First-principles data

## InAl$_2$PAs$_2$ (space group I$\bar{4}$m2, No. 119)
r²SCAN results
hole effective mass m$_h$* harmonically averaged over directions: 0.245 m0

## cristobalite-like boron phosphate, under biaxial strain of +1.5% in the (001) plane
optB86b-vdW results
remark: doubtful
hole effective mass m$_h$* harmonically averaged over directions: 2.843 m0

## InGa$_2$AlP$_4$ (space group P$\bar{4}$m2, No. 115)
LDA results
hole effective mass m$_h$* harmonically averaged over directions: 0.224 m0

## Li$_4$TeSeO$_8$ (space group Amm2, No. 38)
PBE+D3(BJ) results
hole effective mass m$_h$* harmonically averaged over directions: 2.437 m0

## wurtzite beryllium oxide (space group P6$_3$mc, No. 186)
LDA (VWN) results
hole effective mass m$_h$* harmonically averaged over directions: 1.041 m0

## B1 strontium sulfide, under biaxial strain of +0.75% in the (001) plane
PBEsol results
hole effective mass m$_h$* harmonically averaged over directions: 0.506 m0
G$_{VRH}$: 33.76 GPa
Young's modulus (Voigt–Reuss–Hill average): 82.79 GPa
total energy per atom referenced to zero strain: 1.173 meV per atom
mean biaxial stress (tension positive): 0.967 GPa

## Li$_4$FeF$_7$ (space group F$\bar{4}$3m, No. 216)
r²SCAN results
remark: doubtful
hole effective mass m$_h$* harmonically averaged over directions: 4.892 m0

## ScGa$_2$AlN$_4$ (space group P$\bar{4}$2m, No. 111)
PBE+SOC results
hole effective mass m$_h$* harmonically averaged over directions: 1.649 m0

## Al$_3$As$_2$P (space group Cmc2$_1$, No. 36)
RPBE results
hole effective mass m$_h$* harmonically averaged over directions: 0.346 m0

## cubic perovskite barium stannate, -1% strain applied along the [001] axis
GLLB-SC results
remark: doubtful
hole effective mass m$_h$* harmonically averaged over directions: 1.202 m0

## lanthanum oxychloride (space group P4/nmm, No. 129)
r2SCAN+D4 results
remark: doubtful
hole effective mass m$_h$* harmonically averaged over directions: 1.626 m0

## ordered Cd$_{0.5}$Zn$_{0.5}$Se (space group P$\bar{4}$m2, No. 115)
r2SCAN+SOC results
hole effective mass m$_h$* harmonically averaged over directions: 0.243 m0

## sinoite (disilicon dinitride oxide)
PBEsol results
hole effective mass m$_h$* harmonically averaged over directions: 2.344 m0
G$_{VRH}$: 92.76 GPa
Young's modulus (Voigt–Reuss–Hill average): 223.3 GPa
Poisson's ratio ν$_H$ in the Hill approximation: 0.204
polycrystalline longitudinal elastic wave velocity v$_l$: 9.482 km s⁻¹
experiment: shear modulus 92 GPa (ceramic, hot-pressed), Young's modulus 216.5 GPa (polycrystal, 100% dense, ultrasonic pulse-echo overlap and resonance), Poisson's ratio 0.2 (ceramic, extrapolated to zero porosity, MgO additive, ultrasonic phase comparison)

## ordered PbSe$_{0.8}$Te$_{0.2}$ (space group C2/m, No. 12), under an applied pressure of 0.5 GPa
PBEsol results
remark: doubtful: the gap is so narrow that the bands may be inverted
hole effective mass m$_h$* harmonically averaged over directions: 0.095 m0

## sodium azide (space group R$\bar{3}$m, No. 166), +3% strain applied along the [11$\bar{2}$0] axis
PBEsol+D3(BJ) results
remark: doubtful: the cells may differ in a second way, such as a distortion that only some of them made, so their differences needn't come from the stated change
hole effective mass m$_h$* harmonically averaged over directions: 2.507 m0

## 2H-zinc sulfide, under biaxial strain of -2% in the (11$\bar{2}$0) plane
PBEsol results
hole effective mass m$_h$* harmonically averaged over directions: 0.439 m0
G$_{VRH}$: 33.09 GPa
Young's modulus (Voigt–Reuss–Hill average): 88.08 GPa
total energy per atom referenced to zero strain: 7.555 meV per atom
mean biaxial stress (tension positive): -2.721 GPa
experiment: unstrained ZnS (P63mc): hole mass 1.4 m_e (along c, top), shear modulus 33.3 GPa (single crystal), Young's modulus 87.3 GPa (single crystal)

## MgZnO2 (space group P-4m2), +1.6% biaxial strain in the (100) plane, other dimensions held
PBE results
hole effective mass m$_h$* harmonically averaged over directions: 0.784 m0
total energy per atom referenced to zero strain: 4.955 meV per atom
mean biaxial stress (tension positive): 4.250 GPa

## BST50 (space group Pm, No. 6)
vdW-DF-cx results
remark: doubtful
hole effective mass m$_h$* harmonically averaged over directions: 1.155 m0

## sodium hexafluoroantimonate (space group Fm$\bar{3}$m, No. 225), +1.5% strain applied along the [111] axis
PBEsol results
remark: doubtful
hole effective mass m$_h$* harmonically averaged over directions: 5.207 m0

## fluorite ceria, under an applied pressure of 2.5 GPa
r²SCAN results
hole effective mass m$_h$* harmonically averaged over directions: 1.376 m0

## rock-salt calcium selenide, under an applied pressure of 1.5 GPa
WC+SOC results
hole effective mass m$_h$* harmonically averaged over directions: 0.359 m0

## LiBeSb (space group P4/nmm, No. 129)
PBEsol results
hole effective mass m$_h$* harmonically averaged over directions: 0.222 m0
G$_{VRH}$: 23.02 GPa
Young's modulus (Voigt–Reuss–Hill average): 58.51 GPa
C11: 121.5 GPa
C12: 7.76 GPa

## NaCl-type strontium selenide, -0.8% strain applied along the [110] axis
revPBE results
hole effective mass m$_h$* harmonically averaged over directions: 0.453 m0
total energy per atom referenced to zero strain: 0.407 meV per atom
uniaxial tensile stress (negative in compression): -0.465 GPa

## HfTi3O8 (space group Pm), -2% biaxial strain in the (001) plane
PBEsol results
remark: doubtful
hole effective mass m$_h$* harmonically averaged over directions: 3.711 m0

## ordered AlP$_{0.5}$As$_{0.5}$ (space group P$\bar{4}$m2, No. 115)
PBEsol results
hole effective mass m$_h$* harmonically averaged over directions: 0.281 m0
G$_{VRH}$: 42.73 GPa
Young's modulus (Voigt–Reuss–Hill average): 108.7 GPa
C11: 145.1 GPa
C12: 33.47 GPa

## Bi2NbVO8 (space group I-4m2)
LAK results
hole effective mass m$_h$* harmonically averaged over directions: 0.789 m0
mixing enthalpy with respect to I41/amd BiVO$_4$ and I41/amd BiNbO$_4$: 2.142 meV per atom

## γ-CuI (space group F-43m)
rSCAN results
hole effective mass m$_h$* harmonically averaged over directions: 0.507 m0
experiment: hole mass 1.4 m_e (from emission band temperature shift, exciton-electron collision emission)

## TiRuAl$_2$ (space group F$\bar{4}$3m, No. 216)
r2SCAN+SOC results
hole effective mass m$_h$* harmonically averaged over directions: 0.634 m0

## CdZnW$_2$O$_8$ (space group P2, No. 3), [001]–[010] shear strain: +4.5%
mBJ results
remark: doubtful
hole effective mass m$_h$* harmonically averaged over directions: 1.351 m0

## ZrSiC$_2$ (space group P6$_3$mc, No. 186)
r²SCAN results
hole effective mass m$_h$* harmonically averaged over directions: 0.291 m0

## InGa2AlAs4 (space group P-4m2)
PBEsol results
hole effective mass m$_h$* harmonically averaged over directions: 0.074 m0

## zinc-blende gallium arsenide, [110]–[001] shear strain: +0.75%
mBJ+SOC results
hole effective mass m$_h$* harmonically averaged over directions: 0.193 m0
experiment: unstrained GaAs (F-43m): hole mass 0.5 m_e (averaged)